hexagonal Ce2O3: calculated and measured properties

### Highest zone-center phonon (calculated without LO-TO splitting)
| source | value | notes |
|---|---|---|
| r2SCAN+U | 434 cm⁻¹ | calculated |
| experiment | 409 cm⁻¹ | powder, Raman spectroscopy |

### Lattice constant c
| source | value | notes |
|---|---|---|
| RPBE | 6.166 Å | calculated |
| DFT (r2SCAN) | 6.066 Å | calculated |
| DFT-LDA | 5.872 Å | calculated |
| hybrid DFT (HSE06) | 6.099 Å | calculated |
| DFT (PBEsol) | 5.933 Å | calculated |
| r2SCAN+D4 | 6.043 Å | calculated |
| r2SCAN+U | 6.091 Å | calculated |
| vdW-DF-cx | 5.946 Å | calculated |
| rVV10 | 6.089 Å | calculated |
| r2SCAN+D3 | 6.031 Å | calculated |
| DFT (PBE) | 6.075 Å | calculated |
| HSE06+D3 | 5.976 Å | calculated |
| vdW-DF3-opt2 | 5.984 Å | calculated |
| PBE0 | 6.098 Å | calculated |
| experiment | 6.05 Å | D5_2 type |
| experiment | 6.062 Å | hexagonal |
| experiment | 6.054 Å | hexagonal, precipitate in Ti alloy |

### Formation energy
| source | value | notes |
|---|---|---|
| SCAN | -3.634 eV/atom | calculated |
| DFT-LDA | -3.542 eV/atom | calculated |
| hybrid DFT (HSE06) | -3.555 eV/atom | calculated |
| r2SCAN+D3 | -3.643 eV/atom | calculated |
| DFT (PBEsol) | -3.312 eV/atom | calculated |
| revPBE | -3.138 eV/atom | calculated |
| B3LYP | -3.743 eV/atom | calculated |
| LAK | -3.715 eV/atom | calculated |
| DFT (PBE) | -3.276 eV/atom | calculated |
| PBE0 | -3.591 eV/atom | calculated |
| r2SCAN+D4 | -3.674 eV/atom | calculated |
| r2SCAN+U | -3.771 eV/atom | calculated |
| revTPSS | -3.285 eV/atom | calculated |
| DFT (r2SCAN) | -3.631 eV/atom | calculated |
| experiment | -1796.2 kJ/mol, or -3.7233 eV/atom | formation enthalpy, 298 K |
| experiment | -1820 kJ/mol, or -3.772 eV/atom | formation enthalpy, A-type (hexagonal), 298.15 K |
| experiment | -1790 kJ/mol, or -3.72 eV/atom | formation enthalpy, A-type hexagonal, 298 K |

### Density
| source | value | notes |
|---|---|---|
| r2SCAN+U | 6.87 g/cm³ | calculated |
| DFT (PBEsol) | 7.389 g/cm³ | calculated |
| DFT (r2SCAN) | 6.92 g/cm³ | calculated |
| experiment | 6.89 g/cm³ | - |
| experiment | 6.86 g/cm³ | 293 K |
| experiment | 6.87 g/cm³ | hexagonal, theoretical density |

### Band gap
| source | value | notes |
|---|---|---|
| G0W0 from HSE06, on the r2SCAN+U structure | 2.56 eV | calculated |
| DFT (PBEsol) | 0.00 eV | calculated |
| revPBE | 0.00 eV | calculated |
| SCAN | 0.40 eV | calculated |
| mBJ, on the r2SCAN+U structure | 1.54 eV | calculated |
| AM05 | 0.00 eV | calculated |
| MS2 | 0.55 eV | calculated |
| r2SCAN+rVV10 | 0.51 eV | calculated |
| PBE0 | 3.68 eV | calculated |
| HSE06+D3 | 2.77 eV | calculated |
| DFT-LDA | 0.00 eV | calculated |
| CAM-B3LYP, on the r2SCAN+U structure | 6.39 eV | calculated |
| HISS, on the r2SCAN+U structure | 4.07 eV | calculated |
| DFT (PBE) | 0.00 eV | calculated |
| experiment | 2.4 eV | optical measurement |

### Lattice constant a
| source | value | notes |
|---|---|---|
| DFT (PBEsol) | 3.789 Å | calculated |
| r2SCAN+D4 | 3.864 Å | calculated |
| revTPSS | 3.834 Å | calculated |
| revPBE | 3.857 Å | calculated |
| PBE0 | 3.865 Å | calculated |
| revPBE+D3 | 3.816 Å | calculated |
| DFT (r2SCAN) | 3.87 Å | calculated |
| B3LYP | 3.895 Å | calculated |
| hybrid DFT (HSE06) | 3.863 Å | calculated |
| DFT (PBE) | 3.835 Å | calculated |
| LAK | 3.9 Å | calculated |
| DFT-LDA | 3.762 Å | calculated |
| BLYP | 3.889 Å | calculated |
| rev-vdW-DF2 | 3.823 Å | calculated |
| experiment | 3.889 Å | hexagonal, precipitate in Ti alloy |
| experiment | 3.88 Å | D5_2 type, trigonal |

### Bulk modulus
| source | value | notes |
|---|---|---|
| r2SCAN+U | 126 GPa | calculated |
| DFT (r2SCAN) | 125 GPa | calculated |
| experiment | 111 GPa | powder, high-pressure X-ray diffraction |